With r2SCAN, we obtain for NiLu [Cmcm] a net magnetic moment μ of 0.00 Bohr magnetons per atom.
With PBE, we obtain for hexagonal close-packed Pb an electronic DOS in a window of about ±0.2 eV centered on the Fermi energy of 0.537 states/eV per atom.
Calculations on Ag3RbBr4 [Pm-3m] with PET-OMAD-S (machine-learned potential) yield a G_VRH of 9.60 GPa, a VRH-averaged elastic modulus E of 26.35 GPa, a highest phonon frequency at q = 0 for the cell used in the calculation of 209.8 cm^-1, an isotropic Poisson ratio (VRH) of 0.373, a vL (polycrystal) of 2.889 km/s and an isotropic aggregate VS of 1.302 km/s.
With MACE-MPA-0 (machine-learned potential), we obtain for B2 VRu [Pm-3m] a volume per atom of 13.6 Å³ per atom. Experimentally, it has a volume of 13.37 Å³/atom (diffraction).
With r2SCAN+U, we obtain for FeMn2AsO8 [Immm] a density ρ of 5.36 g/cm³ and an E_compound − E_competing phases of 16 meV atom⁻¹.
With PBEsol, we obtain for rock-salt PbTe a static relative permittivity of 192.9. Measurements on PbTe (Fm-3m) find a static permittivity of 400 (Lyddane-Sachs-Teller relation with measured phonon frequencies).
With r2SCAN, we obtain for LuNi4Ga2 [P42/mnm] a net magnetic moment μ of 0.00 Bohr magnetons per atom.
With r2SCAN, we obtain for the (001) surface of LaPdGe [P4/nmm] a surface formation energy of 0.52 J/m².
Calculations on B1 LiBr with PBE yield a theoretical smallest direct band-gap energy Eg,dir of 4.91 eV. Experimentally, it has a band gap of 7.95 eV (NaCl structure).
With PBEsol, we obtain for L10-ordered GaMn (110) (7.7 Å film) a theoretical E_gap of 0.00 eV.
With r2SCAN, we obtain for Mg2CdN2 [P-3m1] a volume per atom of 12.6 Å³ per atom.
With HSE06, we obtain for MoVRbCl6 [P3m1] a formation energy of -1.64 eV per atom.